## Sc3Sn7 [No. 65]
r2SCAN meta-GGA results
plasma frequency: 3.98 eV
rms Fermi velocity: 6.50 ×10⁵ m/s
resistivity times mean free path: 22.4 ×10⁻¹⁶ Ω m²
lowest plasma frequency: 2.96 eV
highest plasma frequency: 4.53 eV
resistivity times mean free path along best axis: 18.2 ×10⁻¹⁶ Ω m²

## wurtzite AlN, nitrogen vacancy paired with aluminum-site beryllium (V_N–Be_Al)
r2SCAN meta-GGA results
binding energy (positive if they attract) (Be_Al(0) + v_N(+2) → Be_Al–v_N(+2)): 2.68 eV
binding energy (positive if they attract) (Be_Al(0) + v_N(+1) → Be_Al–v_N(+1)): 2.17 eV
binding energy (positive if they attract) (Be_Al(-1) + v_N(+1) → Be_Al–v_N(0)): 1.46 eV
binding energy (positive if they attract) (Be_Al(-1) + v_N(0) → Be_Al–v_N(-1)): 0.59 eV

## Zr2PTe [No. 194]
r2SCAN meta-GGA results
resistivity times mean free path along worst axis: 34.1 ×10⁻¹⁶ Ω m²

## film of Pb(111) on WO2(100)
r²SCAN+rVV10 results
work of separation: 0.78 J/m²
work of adhesion (at most twice the metal's surface energy): 0.78 J/m²
contact angle: 48 degrees
spacing: 2.32 Å

## Cd4SeS3 [Pmn21]
r²SCAN+SOC results
undoped conductivity over relaxation time (a, 900 K): 0.00060 ×10¹⁸ per Ω m s
undoped conductivity over relaxation time (b, 900 K): 0.00060 ×10¹⁸ per Ω m s
undoped conductivity over relaxation time (c, 900 K): 0.00064 ×10¹⁸ per Ω m s

## W2Co9Ni [No. 123]
r2SCAN meta-GGA results
largest spin moment within a sphere: 1.85 μB

## P63mc MgTe(11-20) on Fm-3m K2S(110)
r²SCAN+rVV10 results
work of separation: 0.51 J/m²
shortest distance across: 2.37 Å
interface dipole: 1.55 eV

## Y2Pd3AuSn4 [No. 115]
r2SCAN meta-GGA results
bulk modulus: 101 GPa

## ZnSn2O5 [No. 63], oxygen vacancy (V_O), 8f site at (0, 0.05, 0.11), most favorable growth conditions for the defect
r²SCAN with HSE06 band edges results
formation energy with Fermi level at valence band top (charge +2): -3.23 eV
formation energy with Fermi level at valence band top (charge 0): 0.89 eV

## Na2ZnSn4Ge [No. 9], temperature: 600, bands: hse06, carriers: holes, doping: 19
strained cells' stresses (r²SCAN) results
longitudinal modulus, as AMSET was given it: 76 GPa

## La2PdCuGe2 [No. 187]
r2SCAN meta-GGA results
colour CIELAB (L*): 67
colour CIELAB (a*): 15
colour CIELAB (b*): 0.00
colour CIELAB (C*): 15

## NaLaTa2O7 [No. 46]
r2SCAN meta-GGA results
energy of formation: -3.20 eV/atom

## Rb3H2I [No. 164]
HSE06 hybrid DFT results
calculated band gap: 4.24 eV

## BaPdIO6 [No. 5]
r2SCAN meta-GGA results
largest spin moment within a sphere: 0.55 μB

## BaMgBiF [No. 129], -2% isotropic strain within the (001) plane
HSE06 hybrid DFT results
calculated smallest direct gap: 1.537 eV
experiment: unstrained BaMgBiF (LaOAgS-type (1111) tetragonal, P4/nmm): band gap 0.9 eV (powder, diffuse reflectance)

## SrMgAmRuO6 [Pc]
r2SCAN meta-GGA results
hole mass (at 12° from c): 2.6 m_e
hole mass (along b): 4.0 m_e
hole mass (at 12° from the normal to the bc plane): 4.2 m_e

## Li2FeV(PO4)2(OH)2 [P-1]
r²SCAN+U results
hole mass (at 4° from c): 3.6 m_e
hole mass (at 14° from the normal to the bc plane): 5.7 m_e

## LiTa3O8 [No. 15]
r2SCAN meta-GGA results
Frohlich mass (hole): 2.6 m_e
Frohlich mass (electron): 1.4 m_e

## CsEu2F8 [No. 65]
r2SCAN meta-GGA results
nearest neighbours (Eu–F): 2.20 Å
nearest neighbours (F–F): 2.21 Å
nearest neighbours (Cs–F): 3.10 Å

## FeGa3 [P63/mmc], double counting: fixed, kelvin: 600
r²SCAN+DMFT at 600 K with a fixed double counting, paramagnetic results
paramagnet's gap by DMFT: 0.0 eV
mass enhancement by DMFT: 1.40

## HfW2O8 [No. 198]
r2SCAN meta-GGA results
remark: signs depend on the cell's orientation
Pockels coefficient (r41): -0.26 pm/V

## Sr3VBr8 [No. 21]
r²SCAN+U+rVV10 results
magnetisation: 0.080 T

## Cu2ZnI4 [No. 111]
DFT (PBEsol) results
volume: 29.7 Å³/atom

## LaMg2Au4Al [No. 166]
r2SCAN meta-GGA results
width of hyperbolic range: 0.00 eV
mean interband ε2 from 800 to 2500 nm: 43

## BaWO4-II, oxygen-site carbon (C_O), reduced coordinates (0.22, 0.73, 0.55), position 4e
DD-RSH-CAM results
transition level above valence band (+4/+3): 3.69 eV
transition level below conduction band (+4/+3): 2.85 eV
transition level above valence band (+1/0): 4.25 eV
transition level below conduction band (+1/0): 2.29 eV
transition level above valence band (0/-2): 4.54 eV
transition level below conduction band (0/-2): 2.00 eV

## MgMnIrPt [No. 216]
r²SCAN+rVV10 results
remark: not the ground state
density of states within about 0.2 eV of the Fermi level: 0.536 states/eV per atom
mean Fermi velocity: 4.197 10⁵ m/s
spin polarisation near the Fermi level: 47.89 %
largest spin moment on one atom: 3.929 μB

## Sr9Sn3N2 [No. 164]
r2SCAN meta-GGA results
magnetisation: 0.022 T
spin polarisation at Fermi level: 25 %

## Mn2Pt9Sb [No. 123]
r2SCAN meta-GGA results
energy of formation: -0.41 eV/atom

## Nb3BAs [No. 63]
r2SCAN meta-GGA results
mean Bader charge (Nb): 1.01 e
mean Bader charge (B): -1.63 e
mean Bader charge (As): -1.41 e

## Zr2FeSb [P21/m]
r2SCAN meta-GGA results
nearest neighbours (Fe–Sb): 2.64 Å
nearest neighbours (Zr–Fe): 2.68 Å

## Cu3Zn2Al2 [No. 166]
r2SCAN meta-GGA results
wavelength (dip in reflectance): 610 nm
reflectance (dip in reflectance): 50 %

## Sr2IrInC [P4/mmm]
r2SCAN meta-GGA results
interband ε2 (0.5 eV): 22
interband ε2 (0.75 eV): 23
interband ε2 (1 eV): 24
interband ε2 (1.25 eV): 26
interband ε2 (1.5 eV): 23
interband ε2 (2 eV): 12